DFT results

Crystal & Space group & System & Method & Remark & Result & experiment \\
\hline
Hf$_{3}$Zr$_{4}$P$_{8}$ & C2/m & - & r2SCAN meta-GGA & - & R(450 nm) 35 %; R(550 nm) 39 %; R(633 nm) 44 %; R(650 nm) 44 % & - \\
CsCuC$_{2}$ & P4/mmm & - & SevenNet-l3i5 (machine-learned potential) & - & lowest optical phonon frequency at Γ (imaginary shown as negative) 64.82 cm^-1 & - \\
NbRhPtCu & I-4m2 & (100) surface, 5.9 Å film & DFT-LDA & - & work function φ 5.0 eV & - \\
C$_{8}$H$_{18}$N$_{2}$O$_{4}$ & C2/m & P = 1 GPa & HSE06+D3(BJ) & - & calculated band gap E$_{g}$ 6.9 eV & - \\
LaZnGeI & R$\bar{3}$m & biaxially strained by +3.6% in the (0001) plane & r2SCAN+D3(BJ) & - & total energy per atom referenced to zero strain 21.76 meV atom⁻¹; average of the two in-plane principal stresses (tension taken as positive) 3.193 GPa & - \\
molybdenum pentafluoride & C2/m & - & rev-vdW-DF2 & - & lattice constant a 9.606 Å; b-axis lattice constant 14.327 Å; lattice parameter c 5.163 Å; angle β between lattice vectors a and c 96.25 deg & a = 9.472, b = 14.12, c = 5.086 Å (single crystal, 100 K, single-crystal XRD, on the paper's own axes) \\
PbSn3Se3S & Amm2 & - & PET-OMat-S (machine-learned potential) & - & formation enthalpy -0.5 eV atom⁻¹ & - \\
Bi4In2S9 & P-3c1 & - & r2SCAN+rVV10 & - & largest phonon frequency in the Brillouin zone 312 cm^-1; phonon band center 155 cm^-1; Debye temperature from the first moment of the phonon density of states 297 K; largest gap in the phonon spectrum 0 cm^-1; zero-point energy correction 28.8 meV atom⁻¹; specific heat c$_{v}$ at 298 K 0.261 J/(g K) & - \\
silicon monotelluride & R$\bar{3}$m & - & r2SCAN+rVV10 & - & E$_{exf}$ 57.8 meV/Å²; E$_{exfoliation}$ 373 meV atom⁻¹; vacuum level shift ΔE$_{vac}$ across the layer 0.57 eV; vertical distance between the top and bottom atoms of a layer 1.52 Å & - \\
GaGeCO$_{6}$ & P2$_{1}$/c & - & r2SCAN+rVV10 & the magnetic order is undecided & net magnetic moment μ 0.0 μB per atom & - \\
leiteite (zinc metaarsenite) & - & substitutional Cl on the O site, 4e position (0.01, 0.23, 0.81), grown under conditions most conducive to this defect & r2SCAN+rVV10 with HSE06 band edges & - & formation energy in the +1 charge state with the Fermi level at the valence band maximum -1.13 eV; formation energy in the 0 charge state with the Fermi level at the valence band maximum 2.02 eV; formation energy in the -1 charge state with the Fermi level at the valence band maximum 5.41 eV & - \\
BaTaS$_{3}$ & Pm$\bar{3}$m & - & r2SCAN meta-GGA & - & unscreened free-carrier plasma energy ħω_p 4.29 eV; lowest plasmon energy ħω_pl 1.47 eV; spectral width of the transmission window above the plasmon 0.39 eV; solar-weighted absorptance of an optically thick sample 57 %; visible light transmission (VLT) through a 10 nm film 76 %; average imaginary part of the interband relative permittivity (800–2500 nm) 0.50 & - \\
bismuth orthoborate & R3m & - & r2SCAN meta-GGA & - & E_above_hull 44 meV atom⁻¹; E$_{coh}$ per atom 5.34 eV atom⁻¹; mass density 7.19 g/cm^3; E$_{form}$ (SOC) -1.841 eV atom⁻¹ & - \\
AsP & C2/m & - & r2SCAN+rVV10 & - & threshold photon energy ħω_ib for interband absorption 1.76 eV; solar-weighted absorptance of an optically thick sample 68 %; visible light transmission (VLT) through a 10 nm film 52 %; width of the hyperbolic region 0.00 eV; average imaginary part of the interband relative permittivity (800–2500 nm) 0.10 & - \\
ScTi$_{2}$Mn & P6$_{3}$/mmc & - & r2SCAN meta-GGA & - & calculated band gap E$_{g}$ 0.0 eV & - \\
yttrium oxyfluoride & Pnma & F vacancy defect & r2SCAN with HSE06 band edges & further charges may be stable & transition level ε(0/+) measured from the VBM 4.40 eV; transition level ε(0/+) measured down from the CBM 2.25 eV; transition level ε(-/0) measured from the VBM 5.24 eV; transition level ε(-/0) measured down from the CBM 1.42 eV & - \\
Zr$_{2}$TiIr$_{2}$In$_{3}$ & Amm2 & - & r2SCAN meta-GGA & - & plasma energy ħω_p 2.65 eV; rms electron group velocity at E$_{F}$ 4.30 ×10⁵ m/s; ρλ 32.2 ×10⁻¹⁶ Ω m²; minimum plasma frequency 1.69 eV; ħω_p (max) 3.84 eV; ρ × λ (best axis) 16.3 ×10⁻¹⁶ Ω m² & - \\
Y$_{6}$SbS$_{5}$ & C2/m & - & r2SCAN meta-GGA & - & D(E$_{F}$) with spin-orbit interaction 0.40 per eV per atom & - \\
ZnNiGe$_{2}$O$_{6}$ & C2/c & - & HSE06 hybrid DFT & - & maximum local magnetic moment 1.73 Bohr magnetons; volume magnetization μ$_{0M}$ 0.00 T; ferromagnetic stabilization energy relative to the lowest competing magnetic order -2 meV per magnetic atom & - \\
KTiTaO5 & Pnma & - & r2SCAN meta-GGA & - & aa component of the lattice thermal conductivity tensor at 300 K (BTE with r2SCAN force constants) 2.17 W/m·K; BTE-calculated b-direction phonon thermal conductivity κ$_{ph}$ at 300 K in r2SCAN 4.30 W/m·K; c-axis phonon thermal conductivity κ$_{ph}$ at T = 300 K (Boltzmann transport equation, r²SCAN meta-GGA) 0.88 W/m·K; phonon mean-free-path at a normalised accumulated thermal conductivity of 0.5 at 300 K (Peierls–Boltzmann equation, r²SCAN) 8.2 nm; κ$_{L}$ (avg., isotopically pure, 300 K, r2SCAN-BTE) 2.46 W/m·K; 4ph scattering rate Γ$_{4ph}$ normalised by the total rate for heat-carrying modes at 300 K (BTE with r2SCAN force constants) 10.2 % & - \\
Cs$_{2}$PaO$_{4}$ & I4/mmm & - & r2SCAN meta-GGA & - & largest on-site spin moment (sphere-integrated) 0.26 Bohr magnetons & - \\
GST124 & R3m & at T = 300 K & r2SCAN+rVV10 & - & lattice thermal conductivity κ$_{L}$ in the a direction 1.8 W/m·K; lattice thermal conductivity along the b axis 1.8 W/m·K; lattice thermal conductivity along [001] 0.50 W/m·K & GeSb2Te4 (alloy, R-3m): thermal conductivity = 1.4 W/(m K) (in the basal plane, 300 K, less the electrons' part, total conductivity less Wiedemann-Franz electronic part), thermal conductivity = 0.4 W/(m K) (along c, 300 K, less the electrons' part, total conductivity less Wiedemann-Franz electronic part) \\
double perovskite Ba$_{2}$NiOsO$_{6}$ & - & - & r2SCAN meta-GGA & - & net magnetic moment μ 0.4 μB per atom & Ba2NiOsO6 (P-3m1): saturation moment per atom = 0.071 μB (powder, 5 K, SQUID isothermal magnetization) \\
In0.5625Al0.0625Ga0.375As/Al0.3125Ga0.6875As0.9375Sb0.0625 on InP(001) & - & - & HSE06+SOC & - & ΔE$_{c}$ (Al$_{0.3125}$Ga$_{0.6875}$As$_{0.9375}$Sb$_{0.0625}$ relative to In$_{0.5625}$Al$_{0.0625}$Ga$_{0.375}$As) 0.447 eV; ΔE$_{v}$ (In$_{0.5625}$Al$_{0.0625}$Ga$_{0.375}$As relative to Al$_{0.3125}$Ga$_{0.6875}$As$_{0.9375}$Sb$_{0.0625}$) -0.0959 eV; calculated energy gap of In$_{0.5625}$Al$_{0.0625}$Ga$_{0.375}$As 0.691 eV; calculated energy gap of Al$_{0.3125}$Ga$_{0.6875}$As$_{0.9375}$Sb$_{0.0625}$ 1.04 eV & - \\
C$_{12}$H$_{12}$N$_{2}$O$_{4}$ & P$\bar{1}$ & - & HSE06 hybrid DFT & - & calculated minimum vertical gap between the valence and conduction bands 4.20 eV; calculated band gap including spin-orbit coupling 4.20 eV & - \\
Cs3VTe4 & I-43m & - & DFT-LDA & - & elastic stiffness constant C$_{11}$ 32.08 GPa; elastic stiffness constant C$_{12}$ 6.29 GPa; elastic stiffness constant C$_{44}$ -5.01 GPa & - \\
Fr$_{2}$AgF$_{8}$ & I4/mmm & - & r2SCAN meta-GGA & - & unsigned on-site spin magnetic moment (Ag, w/ SOC) 0.37 Bohr magnetons & - \\
Tl8Po3 & C2/m & - & r2SCAN+rVV10 & - & n(Tl 6s) per atom summed over filled states 1.7; centroid of the occupied Tl 6s PDOS (E$_{F}$ = 0) -5.69 eV; n(Tl 6p) per atom summed over filled states 1.3; centroid of the occupied Tl 6p PDOS (E$_{F}$ = 0) -3.69 eV; n(Po 6p) per atom summed over filled states 4.1; centroid of the occupied Po 6p PDOS (E$_{F}$ = 0) -2.11 eV & - \\
EuVSi$_{2}$O$_{7}$ & C2 & - & r2SCAN+U & - & plasma energy ħω_p 0.33 eV; rms electron group velocity at E$_{F}$ 0.56 ×10⁵ m/s; ρλ 270 ×10⁻¹⁶ Ω m²; minimum plasma frequency 0.23 eV; ħω_p (max) 0.47 eV; ρ × λ (best axis) 142 ×10⁻¹⁶ Ω m² & - \\
CsAs$_{2}$Te$_{4}$ & P1 & - & r2SCAN+rVV10 & - & formation enthalpy -0.3 eV atom⁻¹ & - \\
NaMgTlF$_{4}$ & I4mm & - & r2SCAN meta-GGA & - & calculated smallest valence-to-conduction band gap at the same k-point 4.125 eV & - \\
In4AlP4Sb & Imm2 & - & DFT (PBEsol) & - & arithmetic mean of the Voigt and Reuss shear moduli 30.12 GPa; modulus of elasticity (Hill average) 78.14 GPa; Poisson's ratio ν$_{H}$ in the Hill approximation 0.297; Vickers hardness H$_{V}$ from an empirical formula 4.549 GPa; v$_{L}$ (polycrystal) 4.714 km s⁻¹ & - \\